Computed values

C13H10N4O5 (#5), at a pressure of 2 GPa by PET-MAD-S 1.6+D3(BJ) (machine-learned potential) -> average volume per atom 9 Å^3/atom; vs measured: C13H10N4O5 (C2) at ambient pressure: volume = 9.89 Å³/atom (120 K, diffraction)
La5Sn2Bi2 (Cmce) by r2SCAN+rVV10 -> formation enthalpy -1.1 eV/atom
GdClF2 (#63) by DFT (r2SCAN) -> Gd–F nearest-neighbor distance 2.35 Å, Gd–Cl nearest-neighbor distance 2.83 Å
Ti2PtBa4O10 (#64), O self-interstitial (O_i) by hybrid DFT (HSE06) (remark: further charges may be stable) -> transition level ε(0/2-) measured from the VBM 2.25 eV, transition level ε(0/2-) measured down from the CBM 1.45 eV
ZrY4N5 (#139) by DFT (r2SCAN) -> net magnetic moment μ 0.0 μ_B/atom
CsAg2Sc3Se6 (C2/m) by r2SCAN+rVV10 -> E_hull 21 meV/atom, cohesive energy 4.48 eV/atom, density 5.16 g/cm³
Sn4NiMn3Lu2 (#21), at the lattice parameters of Lu2Mn3NiGe4 by DFT-PBEsol -> lowest zone-center optical phonon frequency (negative if imaginary) -59.44 cm⁻¹
ordered MgSe0.25Te0.75 (#160) by DFT (r2SCAN) -> a 4.478 Å, c lattice constant 43.97 Å, density 3.647 g/cm³, mean nearest-neighbour distance 2.710 Å
GaLaBaO4 (#19), neutral Ba-site vacancy (V_Ba), Ba-rich by DFT (r2SCAN) -> total moment difference (final − initial) 0.0 μ_B
chalcopyrite CdGeAs2 by vdW-DF2 -> formation enthalpy -0.1 eV/atom; vs measured: formation enthalpy = -64.8 kJ/mol, or -0.168 eV/atom
glassy Si27.4Al12.9O30.4N29.2 by r2SCAN+rVV10 (remark: a learned potential made the glass) -> harmonic phonon specific heat at 100 K 0.200 J/g·K, harmonic phonon specific heat at 150 K 0.359 J/g·K, harmonic phonon specific heat at 200 K 0.502 J/g·K, harmonic phonon specific heat at 250 K 0.624 J/g·K, harmonic phonon specific heat at room temperature 0.726 J/g·K, harmonic phonon specific heat at 400 K 0.877 J/g·K
MgCl2·4H2O (#60) by r2SCAN+rVV10 -> principal EFG component V_zz at the Mg site 2.17 ×10²¹ V/m², η_Q(Mg) 0.41, Mg quadrupolar coupling constant C_Q (absolute value) 10.4 MHz, highest nuclear quadrupole resonance frequency of magnesium 3.04 MHz, principal EFG component V_zz at the Cl site 2.20 ×10²¹ V/m², η_Q(Cl) 0.71